Cs2SiF6 (space group Fm-3m) (+2% biaxial strain in the (111) plane) was studied in GGA-PBEsol, where its volume equals 20 Å³/atom. Measurements on unstrained Cs2SiF6 (Fm-3m) find a volume of 19.52 Å³/atom (diffraction). monoclinic ordered Sn0.5Si0.1Ge0.4 (space group Cm) was studied in SevenNet-0 (machine-learned potential), where its bulk modulus equals 44 GPa. Within r²SCAN, hexagonal Ni2 Pt3 Y1 (space group P6/mmm) is found to have a nearest neighbours (Ni–Pt) of 2.53 Å and a nearest neighbours (Y–Ni) of 3.04 Å. Within r²SCAN, VMnAl2 (space group F-43m) is found to have a mean spins with what they induce (V) of 2.3 μB and a mean spins with what they induce (Mn) of 2.55 μB. Within HSEsol, monoclinic Ba7 K8 Nb8 S32 Sn1 (space group Pm) is found to have an energy of formation of -1.5 eV/atom. Within r²SCAN, orthorhombic Au10 Ca1 Pd2 (space group Fmmm) is found to have an interband ε2 (0.5 eV) of 47, an interband ε2 (0.75 eV) of 41, an interband ε2 (1 eV) of 44, an interband ε2 (1.25 eV) of 24, an interband ε2 (1.5 eV) of 18 and an interband ε2 (2 eV) of 14. orthorhombic Ba2 Ga1 Sn2 (space group Amm2) was studied in r²SCAN, where its interband ε2 (0.5 eV) equals 22, its interband ε2 (0.75 eV) equals 19, its interband ε2 (1 eV) equals 16, its interband ε2 (1.25 eV) equals 19, its interband ε2 (1.5 eV) equals 17 and its interband ε2 (2 eV) equals 9.1. tetragonal Co1 In3 (space group P42/mnm) was studied in r²SCAN, where its net moment equals 0.0 μB/atom. Mo2GaC MAX phase was studied in r²SCAN, where its rms displacement along one axis at 298 K (Mo) equals 0.060 Å, its rms displacement along one axis at 298 K (Ga) equals 0.083 Å and its rms displacement along one axis at 298 K (C) equals 0.069 Å. Within EAM (force field), trigonal Al3 Cu1 W4 (space group P3m1) is found to have an elastic constant C44 of 20.60 GPa, a Poisson's ratio (Hill average) of 0.358, a longitudinal speed of sound in a polycrystal of 3.674 km/s, a transverse speed of sound in a polycrystal of 1.730 km/s and an elastic Debye temperature of 226.2 K. rhombohedral Fe9 La2 Zr1 (space group R-3m) was studied in r²SCAN, where its mean Bader charge (La) equals 0.92 e, its mean Bader charge (Zr) equals 1.55 e and its mean Bader charge (Fe) equals -0.38 e. tetragonal Al1 Bi1 Cl4 S1 (space group I-4) was studied in r2SCAN+rVV10 shifted to the HSE06 gap, where its refractive index at 589 nm (across c) equals 2.12 and its refractive index at 589 nm (along c) equals 2.14. tetragonal K2 Mg1 Se4 Sn1 (space group I-42m) was studied in r2SCAN + SOC, where its valence spin splitting equals 0.00 meV and its conduction spin splitting equals 0.00 meV. trigonal Ba3 O1 S2 (space group P-3m1) (ε_[1-100] = +1.6%, uniaxial) was studied in HSE (remark: without LO-TO splitting), where its top optical phonon equals 302 cm-1. monoclinic Hg1 Np1 O8 P2 (space group C2/m) was studied in r2SCAN+U, where its energy above hull equals 0.0 meV/atom and its density equals 5.54 g/cm³. Within MACE-MPA-0 (machine-learned potential), rhombohedral ordered Ba3Mo0.5W1.5O9 (space group R3) is found to have a volume of 16 Å³/atom. tetragonal Ge1 S4 Sc5 (space group I4/m) was studied in r²SCAN, where its superconducting temperature at other mu star (0.10) equals 1.0 K and its superconducting temperature at other mu star (0.16) equals 0.14 K. orthorhombic ordered GeSe1.5S0.5 (space group Fmm2) was studied in GGA-PBEsol, where its lowest optical phonon at the zone centre (negative if imaginary) equals -82.69 cm⁻¹. monoclinic Au1 La1 O1 Se1 (space group P21) was studied in r2SCAN+rVV10 shifted to the HSE06 gap, where its calculated onset above band gap equals 0.09 eV, its onset of direct absorption at 10 per μm equals 2.67 eV, its direct absorption at 589 nm equals 0.00 per μm and its efficiency of an ideal solar cell 0.5 μm thick by direct absorption equals 17.8 %. loellingite iron diarsenide (010) on an orthorhombic Y3GaO6(110) substrate was studied in r2SCAN+rVV10 with HSE06 band edges, where its valence offset (film less substrate) equals 2.26 eV and its conduction offset (film less substrate) equals -1.85 eV. Within GFN1-xTB (tight binding), ZrMoS4 (space group Pm) (remark: doubtful: it relaxed to a cell whose proportions differ from the given one's by over 8%) is found to have a calculated band gap of 0.1 eV. Within r²SCAN, tetragonal Nb1 Ni9 Si2 (space group P4/mmm) is found to have an interband ε2 (0.5 eV) of 29, an interband ε2 (0.75 eV) of 61, an interband ε2 (1 eV) of 52, an interband ε2 (1.25 eV) of 54, an interband ε2 (1.5 eV) of 53 and an interband ε2 (2 eV) of 29. Within r2SCAN+U, MgMn2Sb4O12 (space group P1) is found to have an electrons per atom (filled shells, O 2p) of 5.1 and a band centre from the valence band top (filled shells, O 2p) of -3.95 eV. Holes in HoVO4 (space group I41/amd) was studied in HSE, where its Seebeck coefficient at 600 K (doping 1e+18 per cm³) equals 819 μV/K, its Seebeck coefficient at 600 K (doping 1e+19 per cm³) equals 621 μV/K, its Seebeck coefficient at 600 K (doping 1e+20 per cm³) equals 424 μV/K and its Seebeck coefficient at 600 K (doping 1e+21 per cm³) equals 236 μV/K.